RuCo3 (P-6m2), (11-20) surface, 3.8 Å film; PBEsol+DMFT; theoretical band gap 0.00 eV
V2PdMgO6 (No. 2); r2SCAN+U; theoretical band gap 1.10 eV
LiAs (No. 14); HSE06; theoretical band gap 0.99 eV
InZn2AgTe4 (No. 121); an optimally tuned hybrid with spin-orbit coupling; theoretical band gap 1.47 eV
beta-SrCN2; HSE06; theoretical band gap 4.38 eV
ZnAgY4 (No. 123); HSE06; theoretical band gap 0.00 eV
C24H20Cl2CuN4O4 (P-1); HSE06; theoretical band gap 3.00 eV
C8H4Br3N (No. 14); HSE06; theoretical band gap 3.86 eV
W3SnRb2O12 (No. 5); HSE06; theoretical band gap 4.43 eV
VSe4 (No. 15); HSE06; theoretical band gap 1.49 eV
Hg2BeO3 (No. 44); PBEsol; theoretical band gap 0.00 eV
GaV2S4 (Imm2); HSE06; theoretical band gap 0.58 eV
Ta2WCo (Fm-3m), on the lattice of Ta2WRu; HSE06; theoretical band gap 0.00 eV
K3BiO3 (P213); DD-r2SCANH with spin-orbit coupling; theoretical band gap 5.86 eV
Na5At4Cl (No. 139); HSE06; theoretical band gap 3.55 eV
TiNi6Si (P4/mmm); HSE06; theoretical band gap 0.00 eV
orthorhombic ZnSiN2; r2SCAN; theoretical band gap 3.89 eV
Tl2TeCl4Br2 (No. 87); ωB97X; theoretical band gap 7.19 eV
rock salt MgSe (No. 225), [001] axis strained uniaxially by +3.6%; HSE06; theoretical band gap 2.42 eV [measured: unstrained MgSe (zincblende, F-43m): band gap 4.0 eV]
In2PdMg5 (No. 139), under biaxial strain of -1% in the (001) plane; optB88-vdW; theoretical band gap 0.00 eV
CuCo3Ta2 (No. 166), shear strain of +2.25% between the [0001] and [1-100] directions; r2SCAN+rVV10; theoretical band gap 0.00 eV
CdGa2O4 (P-42m), -1.2% biaxial strain in the (001) plane; r2SCAN0; theoretical band gap 4.18 eV [measured: unstrained CdGa2O4 (Fd-3m): band gap 3.5 eV (powder, diffuse reflectance)]
BeB2C2 (No. 59); GW (G0W0 from r2SCAN); theoretical band gap 1.36 eV
(100)-oriented ZnNiHf2N surface (No. 129), 8.5 Å slab; HSE06; theoretical band gap 0.00 eV